Calculated properties

* antifluorite dirubidium telluride (Fm3̄m): r²SCAN+rVV10 shear modulus 5.3 GPa, Young's modulus 14.0 GPa, Poisson ratio 0.33, density 3.26 g/cm³, hydrostatic bulk modulus 13.4 GPa, universal anisotropy index 0.03; vs lab value: Rb2Te (phase not stated): density 3.62 g/cm³ (pycnometric)
* scotlandite (lead sulphite), under +1.2% shear between [010] and [100]: DFT (PBEsol) mean electron effective mass 0.70 m_e
* ordered Na₀.₁₂₅Li₁.₈₇₅O (R3m): r2SCAN meta-GGA net magnetic moment 0.00 μB/atom
* SrSe₂ (I4/mcm), p-type transport: HSE06 + SOC Seebeck coefficient at 900 K (doping 1e+18 per cm³) 576 μV/K, Seebeck coefficient at 900 K (doping 1e+19 per cm³) 379 μV/K, Seebeck coefficient at 900 K (doping 1e+20 per cm³) 194 μV/K, Seebeck coefficient at 900 K (doping 1e+21 per cm³) 71 μV/K
* Nb₂S (Cmcm): r²SCAN+D4 formation energy -0.81 eV/atom
* TaN(101̄0) (P6̄m2)/InSb(100) interface: r²SCAN+rVV10 shortest distance across 2.17 Å, interface dipole 1.62 eV
* BiAl₂Se₄ (P4/nnc), vacant Se site (VSe): r²SCAN+rVV10 with HSE06 band edges zero phonon line (electron capture at charge -1) 1.57 eV, relaxation energy (electron capture at charge -1) 1.32 eV
* LaPd₃Bi₃ (P6₃/m): r²SCAN+rVV10 absorption of a small sphere in water (400 to 700 nm) 16 μm²/μm³, absorption of a small sphere in water (700 to 1350 nm) 5.9 μm²/μm³
* MgSiN₂(010)/CaF₂(110) interface: r²SCAN+rVV10 work of separation 1.25 J/m², shortest distance across 1.70 Å, interface dipole 2.08 eV
* RbSm₂CuSe₄ (Cmcm): r²SCAN+rVV10 vibrational free energy (50 K) 21 meV/atom, vibrational free energy (100 K) 15 meV/atom, vibrational free energy (200 K) -10 meV/atom, vibrational free energy (298 K) -48 meV/atom, vibrational free energy (600 K) -206 meV/atom, vibrational free energy (1000 K) -476 meV/atom
* VFe8 (I4/mmm): r2SCAN meta-GGA wavelength (dip in reflectance) 400 nm, reflectance (dip in reflectance) 52 %
* cobalt monosilicide (C2/m): r2SCAN meta-GGA longitudinal speed of sound in a polycrystal 7.558 km/s, transverse speed of sound in a polycrystal 4.099 km/s, elastic Debye temperature 620.5 K; vs lab value: CoSi (P213): Debye temperature 625 K (single crystal, from elastic constants, from measured low-temperature elastic constants)
* La6RuAg2 (P21/c): r2SCAN meta-GGA field gradient Vzz (Ru) 13.3 ×10²¹ V/m², field gradient's asymmetry (Ru) 0.94, quadrupole coupling size (Ru) 148 MHz, highest NQR line (Ru) 39.4 MHz, field gradient Vzz (Ag) -4.02 ×10²¹ V/m², field gradient's asymmetry (Ag) 0.36
* Ba₄PtCuZn₂ (P6̄m2): r²SCAN+rVV10 log moment slope with log volume -6.44, hydrostatic bulk modulus 14.1 GPa
* Cu₂GeTe₃(010)/Ta(100) interface: r²SCAN+rVV10 work of separation 3.04 J/m², shortest distance across 2.57 Å, contact potential 0.65 eV
* Ba4GeSiS8 (Pmc21), (110) surface, ending in 2 S (out of Ba2GeSiS4) over Ba2GeSiS2 (out of Ba2GeSiS4) and 3 S, from the bulk band edges: HSE06 hybrid DFT surface ionization energy 7.11 eV
* RaS2 (C2/c), +1.6% biaxial strain in the (001) plane: HISS (remark: without LO-TO splitting) highest zone-center phonon frequency 516 cm-1
* PtSc₇Cl₁₂ (R3̄): r2SCAN meta-GGA formation energy -2.14 eV/atom
* Ga4SbAs3 (P-43m), (110) surface, ending in Ga2As2 over Ga2SbAs, from the bulk band edges: r²SCAN+rVV10 surface electron affinity 4.46 eV
* La₂Ni₉Al (Cmmm), (110)-oriented surface: r2SCAN meta-GGA surface energy 1.73 J/m2
* Li₆VCl₈ (Fm3̄m): r²SCAN+U nearest neighbours (V–Cl) 2.49 Å, nearest neighbours (Li–Cl) 2.57 Å
* rutile tin(IV) oxide (P4₂/mnm), Y on the Sn site (YSn), growth conditions most conducive to defect formation: r²SCAN with HSE06 band edges (remark: further charges may be stable) formation energy with Fermi level at valence band top (charge +1) 3.19 eV, formation energy with Fermi level at valence band top (charge 0) 2.78 eV, formation energy with Fermi level at valence band top (charge -1) 3.65 eV
* BaLaAuSe₃ (Cmcm): GW (G₀W₀@r²SCAN) quasiparticle weight at valence top 0.77, quasiparticle weight at conduction bottom 0.80, calculated band gap with spin-orbit coupling 2.33 eV, calculated least direct gap with spin-orbit coupling 2.33 eV
* Cs₂LaNpSe₄ (P3̄m1): r²SCAN+rVV10 shifted to the HSE06 gap refractive index at long wavelengths 2.32, electronic permittivity 5.36, refractive index at 589 nm 2.55, birefringence at long wavelengths 0.216, birefringence at 589 nm 0.400, onset of direct absorption at 1 per μm 1.76 eV